Simulation summary

vdW-DF2 run on Ag4Au2In (Cm) finished: DOS within ~0.4 eV of E_F = 0.304 states/eV per atom
r²SCAN+U run on CaY3Mn4O12 (Pm) finished: bare plasma frequency ω_pl = 1.59 eV, root mean square (RMS) electron velocity on the Fermi surface = 4.01 ×10⁵ m/s, interconnect figure of merit ρλ = 81.2 ×10⁻¹⁶ Ω m², smallest intraband plasma frequency = 1.03 eV, maximum plasma frequency = 1.92 eV, best-axis ρλ = 58.2 ×10⁻¹⁶ Ω m²
r²SCAN+rVV10 with HSE06 band edges run on Amm2 BaTiO3(100) on F-43m DyNiSb(100) (remark: 4f levels left out) finished: barrier height for holes going from BaTiO3 to DyNiSb = -3.44 eV, barrier height for electrons going from DyNiSb to BaTiO3 = -0.357 eV
r2SCAN meta-GGA run on KScW2O8 (potassium scandium double tungstate) (C2/c) finished: electron DOS mass m_de = 3.9 mₑ, N_c at 300 K = 2e+20 cm⁻³, gap to the next-higher conduction band = 0.14 eV, hole effective mass m_h* = 3.6 mₑ, hole DOS mass m_dh = 4.3 mₑ, effective density of states in the valence band at 300 K = 2.2e+20 cm⁻³
r2SCAN meta-GGA run on Ca5N2S2 (C2/m) finished: mean Bader charge on calcium atoms = 1.44 e, mean Bader charge on nitrogen atoms = -2.06 e, mean Bader charge on sulfur atoms = -1.54 e
r2SCAN meta-GGA run on LaZrAl4 (F-43m) finished: bare plasma frequency ω_pl = 2.68 eV, root mean square (RMS) electron velocity on the Fermi surface = 4.23 ×10⁵ m/s, interconnect figure of merit ρλ = 29.7 ×10⁻¹⁶ Ω m²
r²SCAN+SOC run on CrPt2Sn4 (R-3m) finished: anisotropy constant K = -1.53 MJ/m³, magnetic anisotropy energy (MAE) = -1.4 meV per magnetic atom, spin magnetization μ₀M = 0.28 T
r2SCAN meta-GGA run on YSi2 (P6/mmm), dilute In solute (remark: it replaces Si; with a chemical potential of 0.0 eV for the replaced atom) finished: enthalpy of solution from the pure element = 0.52 eV
r2SCAN meta-GGA run on Sc3Mg3IrGe2 (P-62m) finished: imaginary part of the interband dielectric function at 0.5 eV = 43, imaginary part of the interband dielectric function at 0.75 eV = 34, imaginary part of the interband dielectric function at 1 eV = 27, imaginary part of the interband dielectric function at 1.25 eV = 17, imaginary part of the interband dielectric function at 1.5 eV = 25, imaginary part of the interband dielectric function at 2 eV = 11
r2SCAN meta-GGA run on Y3Ni4Zn2 (C2/m) finished: number of 4d electrons per yttrium atom in filled states = 2.3, Y 4d-band center vs. E_F (occupied states) = -2.20 eV, number of 3d electrons per nickel atom in filled states = 8.9, Ni 3d-band center vs. E_F (occupied states) = -1.90 eV, number of 3d electrons per zinc atom in filled states = 9.9, Zn 3d-band center vs. E_F (occupied states) = -7.30 eV
r²SCAN+U run on Ca2MnZrO6 (P2_1/c) finished: modulus of rigidity (G) = 101 GPa, Young's modulus = 256 GPa, Poisson's ratio ν = 0.26, ρ_calc = 4.61 g/cm^3, inverse volume compressibility = 180 GPa, universal anisotropy index A^U = 0.13
r²SCAN+rVV10 run on In6Te7 (P2_1/m) finished: Te 5p-band center vs. E_F (occupied states) = -2.54 eV
HSE06 hybrid DFT run on Al4InNAs4 (Imm2) finished: directionally averaged hole effective mass (harmonic mean) = 0.349 mₑ, mixing enthalpy with respect to Imm2 In5NAs4 and Imm2 Al5NAs4 = -22.05 meV/atom
r2SCAN meta-GGA run on CaYZn10 (Pmmm) (remark: metallic, and in good metals electrons carry most of the heat) finished: Pugh's ductility index (B/G) = 1.52, longitudinal acoustic velocity = 4.88 km s⁻¹, v_t = 2.89 km s⁻¹, mean acoustic wave velocity = 3.20 km s⁻¹, Debye temperature (Θ_D) = 372 K, amorphous limit of the lattice thermal conductivity = 0.90 W/(m K)
r²SCAN+U run on Ba4MnSn3O12 (Im-3m) finished: calculated E_g^SOC = 1.60 eV
r2SCAN meta-GGA run on Sr2MnPd3Ge4 (P-4m2) finished: strontium electric field gradient (V_zz) = 1.61 ×10²¹ V/m², asymmetry parameter of the electric field gradient at Sr = 0.05, magnitude of the Sr quadrupole coupling constant = 11.9 MHz, highest-frequency Sr NQR line = 1.98 MHz, manganese electric field gradient (V_zz) = 1.99 ×10²¹ V/m², asymmetry parameter of the electric field gradient at Mn = 0.00
rVV10 run on AlAsSiSe (P3m1) finished: cell volume per atom = 25 A^3/atom
DFT (PBEsol) run on ScGa2Al2N5 (R3m), -1% (0001) biaxial strain finished: energy difference ΔE with respect to the unstrained lattice = 2.955 meV/atom, average of the two in-plane principal stresses (tension taken as positive) = -4.160 GPa
r2SCAN meta-GGA run on Ba2Pd3Ga2 (C2/m) finished: number of 4p electrons per gallium atom in filled states = 2.4, Ga 4p-band center vs. E_F (occupied states) = -2.46 eV
HSE06 hybrid DFT run on TlBe2(BO3)F2 (R32) finished: calculated direct band gap = 6.48 eV, calculated E_g^SOC = 5.41 eV, calculated E_g^dir (with SOC) = 6.18 eV
r2SCAN meta-GGA run on Ti4Nb4Al (Fmmm) finished: magnitude of the Al quadrupole coupling constant = 0.720 MHz, highest-frequency Al NQR line = 0.216 MHz
r2SCAN meta-GGA run on CaZn (Pnma) finished: partial DOS of Ca 3d states at E_F per eV and Ca atom = 0.65, partial DOS of Zn 3d states at E_F per eV and Zn atom = 0.005
r2SCAN meta-GGA run on Zr4PdCu3 (Pmm2) finished: ρ × λ (worst axis) = 51.2 ×10⁻¹⁶ Ω m²
r2SCAN meta-GGA run on Sr2Zn2TiN4 (P2_1) finished: ρ_calc = 5.12 g/cm^3, ΔE vs. competing phases = 36 meV/atom, atomization energy per atom = 4.29 eV/atom
r²SCAN+U run on CoSb2O6 (cobalt(II) antimonate) (P321) finished: electron effective mass in the ab plane = 0.24 mₑ, c-axis electron effective mass = 0.23 mₑ
HSE06 hybrid DFT run on rhombohedral LaGaO3 (R-3c), +2.4% biaxial strain in the (0001) plane finished: calculated minimum vertical band gap = 5.007 eV; vs measured: unstrained LaGaO3 (Pnma): band gap = 4.4 eV
r2SCAN meta-GGA run on Hf2WMn3 (R-3m) finished: magnetization M = 0.6 μB per atom
r²SCAN+U+rVV10 shifted to the HSE06 gap run on C8H13BaCoNO10 (P-1) finished: refractive index at 589 nm for light polarized at 20° to a = 1.63, refractive index at 589 nm approximately along c* = 1.66, refractive index at 589 nm for light polarized at 46° to b = 1.70
HSE06 hybrid DFT run on FeZn2Cu (P4/mmm) finished: magnetization M = 0.7 μB per atom
r2SCAN meta-GGA run on MgZn2O3 (Cc), neutral O vacancy, site 4a at 0.37 0.08 0.13, O-rich finished: defect formation enthalpy ΔH_f = 4.6 eV
r²SCAN+rVV10 run on TiW2Se2S4 (P3m1) finished: mean Bader charge on titanium atoms = 1.58 e, mean Bader charge on tungsten atoms = 1.49 e, mean Bader charge on selenium atoms = -0.79 e, mean Bader charge on sulfur atoms = -0.74 e
r²SCAN+rVV10 run on YbAg3Cl6 (P-1) finished: hull distance = 4 meV/atom, atomization energy per atom = 3.32 eV/atom, ρ_calc = 4.88 g/cm^3, E_form (SOC) = -1.366 eV/atom